Computed values

NdCoGe3 (I4mm, #107) was studied in r2SCAN, where its shear elastic modulus equals 57.5 GPa, its modulus of elasticity equals 146 GPa, its negative ratio of transverse to axial strain equals 0.27, its calculated density equals 7.72 g/cc, its inverse volume compressibility equals 106 GPa and its elastic anisotropy (universal index) equals 0.04.

Within r2SCAN+rVV10, sulfur trioxide (SO3) (P21/c, #14) is found to have an average phonon frequency of the S atoms of 638 cm⁻¹ and an average phonon frequency of the O atoms of 523 cm⁻¹.

Within r2SCAN, BiNb3O9 (P21/m, #11) is found to have a first-neighbor distance r(Nb–O) of 1.83 Å and a first-neighbor distance r(Bi–O) of 2.41 Å.

La2RhIrGa4 (Amm2, #38) was studied in r2SCAN, where its width of the hyperbolic frequency range equals 0.00 eV and its mean imaginary dielectric constant ε₂ due to interband transitions at wavelengths of 800 to 2500 nm equals 31.

Within r2SCAN+U, nickel niobate (NiNb2O6) (P1, #1) is found to have an elastic stiffness C11 of 258 GPa, an elastic stiffness C12 of 128 GPa, an elastic stiffness C13 of 120 GPa, an elastic stiffness C22 of 265 GPa, an elastic stiffness C23 of 115 GPa and an elastic stiffness C33 of 285 GPa.

Within r2SCAN+rVV10, FeNbTe2 (P21/c, #14) is found to have an ε2^inter(3 eV) of 13 and an ε2^inter(5 eV) of 8.5.

In the lab, unstrained SrC2 (I4/mmm) shows a volume of 19.09 Å³/atom (diffraction). tetragonal SrC2 (I4/mmm) (-4.5% biaxial strain in the (001) plane) was studied in HSE06, where its V/N equals 17.6 Å3/atom.

Within the Bethe-Salpeter equation (on r2SCAN's bands), Sn(O2)2 (I41/amd) is found to have a BSE-calculated electron–hole binding energy of the lowest-lying spin-singlet exciton of 1.593 eV, an exciton singlet–triplet splitting of 952.3 meV, a first bright exciton's oscillator strength in its most strongly absorbed polarisation of 0.2 per nm³, a total oscillator strength of the lowest bright exciton of 0.14 per nm³, an energy of the first non-dark singlet exciton relative to the lowest singlet of 187 meV and an energy of the first bright exciton relative to the lowest singlet exciton of 187 meV.

Within r2SCAN+U+rVV10, CsRbCoBr4 (P21/m) is found to have a calculated smallest valence-to-conduction band separation at the same k-point of 3.28 eV.

Within r2SCAN with HSE06 band edges, a Fe dopant on a Sb site (Fe(Sb)) in SbO(AsO4) (P212121, #19) is found to have a no-phonon line energy for hole trapping by the defect in charge state -1 of 2.35 eV, an E_rel (h⁺ capture at q = -1) of 0.79 eV, an average phonon energy for hole capture in charge state -1 of 82 meV, a S (Huang–Rhys, lower bound) for h⁺ capture at q = -1 of 9.6, a classical activation energy for non-radiative capture of a hole by the defect with charge -1 of 0.78 eV and an Eem (radiative h⁺ capture, initial charge -1) of 1.57 eV.

Within r2SCAN+rVV10, defect chalcopyrite CdAl2Te4 (I-4, #82) (at T = 300 K) is found to have a κ_lat of 3.6 W/mK, a monoisotopic lattice thermal conductivity of 3.7 W/mK, a lattice thermal conductivity at a grain size of 100 nm of 2.0 W/mK, a lattice thermal diffusivity (D_lat) of 3.0 mm²/s, a CV/V of 1.21 MJ/(m³ K) and a heat-capacity-weighted relative anharmonic linewidth (% of phonon frequency) of 0.88.

Within r2SCAN, YMgCu4 (F-43m) is found to have a ΔEf of -0.22 eV per atom.

Within r2SCAN+rVV10 shifted to the HSE06 gap, C30H22Fe2N4O4 (P-1) is found to have a long-wavelength refractive index of 1.79, an electronic part of the relative permittivity (εel) of 3.22, an index of refraction at 589 nm of 1.83, a birefringence in the long-wavelength limit of 0.248, a birefringence Δn at 589 nm of 0.268 and a νd of 33.

Within MGGAC, TiPtNiZn (I-4m2, #119) (uniaxial strain ε = -0.75% along [100]) (remark: doubtful: the average over energy may be far from the value at the Fermi level itself, and can even change the other way) is found to have a DOS within ~0.2 eV of EF of 0.480 states/eV per atom.

Experiment gives Be4TeO7 (F-43m) a density of 4.2 g/cm³ (cubic, powder, measured density). Be4TeO7 (F-43m, #216) was studied in r2SCAN, where its calculated density equals 4.20 g/cc, its ΔE vs. competing phases equals -62 meV per atom and its cohesive energy equals 5.47 eV per atom.

Within r2SCAN+rVV10, (H3O)ReO4 (P-1) is found to have a first-neighbor distance r(O–H) of 1.00 Å and a first-neighbor distance r(Re–O) of 1.71 Å.